Experimental results

TiP (TiP type, hexagonal, P63/mmc, 8 atoms per cell) | experimental | cell volume V 124.1 Å³, or 15.51 Å³ per atom
Ba16Nb5N19 (P-1, Z = 2, diffraction) | experimental | cell volume V 1676 Å³, or 20.94 Å³ per atom
Mo (bcc, Im-3m, 2 atoms per cell, polycrystal, foil, (211) peak, X-ray diffraction) | experimental | cell volume V 31.16 Å³, or 15.58 Å³ per atom
C11H9ClN2 (P-1, Z = 2, 119 K, diffraction) | experimental | cell volume V 473.4 Å³, or 10.29 Å³ per atom
Na3Hg2 (Na3Hg2 type, P42/mnm, 20 atoms per cell) | experimental | cell volume V 551.5 Å³, or 27.57 Å³ per atom
MnPH6NO5 (Pmn21, 28 atoms per cell, 2 K, diffraction) | experimental | cell volume V 246.3 Å³, or 8.80 Å³ per atom
RuS2 (Pa-3, Z = 4, diffraction) | experimental | cell volume V 176.6 Å³, or 14.72 Å³ per atom
LuNiC2 (orthorhombic CeNiC2-type, Amm2, Z = 2, Amm2 setting, powder XRD) | experimental | cell volume V 92.19 Å³, or 11.52 Å³ per atom
MnP2H11C3NO8 (P-1, 52 atoms per cell, 293 K, diffraction) | experimental | cell volume V 466.6 Å³, or 8.97 Å³ per atom
MnS (α, Fm-3m, 8 atoms per cell, 299 K, synthetic) | experimental | cell volume V 142.5 Å³, or 17.82 Å³ per atom
Cu (Fm-3m, 4 atoms per cell, diffraction) | experimental | cell volume V 47.26 Å³, or 11.81 Å³ per atom
C18H10Ca2CuO14 (P-1, Z = 1, 296 K, diffraction) | experimental | cell volume V 471.6 Å³, or 10.48 Å³ per atom